Q: What does DFT (r2SCAN) give for cubic K3W4O12 (Im-3m)?
A: The formation energy is -2.34 eV/atom.

Task: estimate the DFT (r2SCAN) result for orthorhombic Cd2Zn2SeTe3 (Pmm2).
Answer: formation energy -0.60 eV/atom

Task: estimate the MACE-MPA-0 (machine-learned potential) result for ScCu7O12 (Im-3).
Answer: formation energy -0.92 eV/atom

Q: What does optB86b-vdW give for tetragonal NbVIr2 (P4/mmm)?
A: The formation energy is -0.53 eV/atom.

Q: What does DFT (r2SCAN) give for orthorhombic Ca3Cu6P5 (Pmmn)?
A: The formation energy is -0.67 eV/atom.

Task: estimate the DFT (r2SCAN) result for monoclinic Sr2MgNiMn4O12 (C2/m).
Answer: formation energy -2.37 eV/atom

Q: What does DFT (LDA) give for Pb2CdO2I2 (C2/m)?
A: The formation energy is -1.16 eV/atom.

Task: estimate the SCAN+rVV10 result for tetragonal Hf3ZrPd2 (P4mm) (remark: doubtful: it includes the strain energy of another functional's geometry).
Answer: formation energy -0.56 eV/atom

Task: estimate the DFT-PBEsol result for rhombohedral SrSnS3 (R-3c).
Answer: formation energy -1.04 eV/atom

Task: estimate the DFT (r2SCAN) result for hexagonal Ba3LaAu2Ga6 (P6/mmm).
Answer: formation energy -0.66 eV/atom

Q: What does DFT (r2SCAN) give for Pt7Ge (I-42m)?
A: The formation energy is -0.12 eV/atom.

Q: What does DFT (r2SCAN) give for orthorhombic TaNbN2 (Imm2)?
A: The formation energy is -1.34 eV/atom.

Task: estimate the r2SCAN+rVV10 result for orthorhombic Fr2AuAs (Cmcm).
Answer: formation energy -0.56 eV/atom

Task: estimate the DFT (r2SCAN) result for a random alloy of Ag2Zn0.25Fe0.75SiS4 (Pc).
Answer: formation energy -0.53 eV/atom

Q: What does DFT (r2SCAN) give for orthorhombic BaMo3S6 (Amm2)?
A: The formation energy is -1.08 eV/atom.

Q: What does DFT-PBEsol give for CoPtCu (Imm2)?
A: The formation energy is -0.02 eV/atom.

Q: What does DFT (r2SCAN) give for LaRhPtAs2 (P4/nmm)?
A: The formation energy is -1.04 eV/atom.

Task: estimate the OFR2 result for tetragonal TaAu (P4/mmm).
Answer: formation energy -0.05 eV/atom

Q: What does DFT (r2SCAN) give for monoclinic CuAs2O6 (C2/m)?
A: The formation energy is -1.16 eV/atom.

Q: What does DFT (r2SCAN) give for tetragonal barium gadolinium niobate (Ba2GdNbO6) (I4/m)?
A: The formation energy is -3.35 eV/atom.

Q: What does r2SCAN+U give for Mg3Ni3PtO8 (R-3m)?
A: The formation energy is -1.86 eV/atom.

Q: What does rVV10 give for triclinic NiC2N2S2 (P-1)?
A: The formation energy is 0.08 eV/atom.
When NiC2N2S2 (C2/m) is measured, the formation enthalpy is 22.8 kcal/mol (298 K).

Q: What does hybrid DFT (HSE06) give for rhombohedral Ag2AlIn (R3m) (remark: doubtful: it includes the strain energy of another functional's geometry)?
A: The formation energy is 0.03 eV/atom.

Task: estimate the PBE0 result for monoclinic Na2In2GeSe6 (Cc).
Answer: formation energy -0.82 eV/atom

Q: What does PET-OMAD-S (machine-learned potential) give for trigonal Cd5MgS4Se2 (P-3m1)?
A: The formation energy is -0.66 eV/atom.

Task: estimate the DFT (r2SCAN) result for orthorhombic In2Ga3As5 (Imm2).
Answer: formation energy -0.41 eV/atom

Task: estimate the r2SCAN+U result for orthorhombic FeHfF6 (Immm).
Answer: formation energy -3.49 eV/atom

Q: What does DFT (r2SCAN) give for LuScVFe3 (R3m)?
A: The formation energy is -0.10 eV/atom.

Task: estimate the r2SCAN+rVV10 result for RbAuI2Br6 (P-1).
Answer: formation energy -0.49 eV/atom

Q: What does DFT (r2SCAN) give for Ca2Pd2ZnAl (Ibam)?
A: The formation energy is -0.65 eV/atom.

Q: What does r2SCANh give for orthorhombic LuNi (Pnma)?
A: The formation energy is -0.44 eV/atom.
In the lab, it shows a formation enthalpy of -95 kJ/mol, or -0.49 eV per atom (by high-temperature direct synthesis calorimetry).

Q: What does DFT (r2SCAN) give for W2Co3Rh3 (P-6m2)?
A: The formation energy is -0.06 eV/atom.